Calculated properties

We ran r²SCAN+rVV10 on Na2PtGe (space group P63/mmc, hexagonal) and found that its mean atomic volume is 20.8 Å³/atom. When NaRuO2 (space group C2/m) (no spin) is calculated with DFT-r2SCAN, the mean atomic volume is 10.6 Å³/atom. As measured, NaRuO2 (R-3m) has a volume of 10.84 Å³/atom (diffraction). We ran DFT-PBEsol on Th3Al3Si (space group Imm2, orthorhombic) and found that its mean atomic volume is 23.9 Å³/atom. We ran r²SCAN+U+rVV10 on MnPtBr6 (space group R-3, rhombohedral) and found that its mean atomic volume is 25.9 Å³/atom.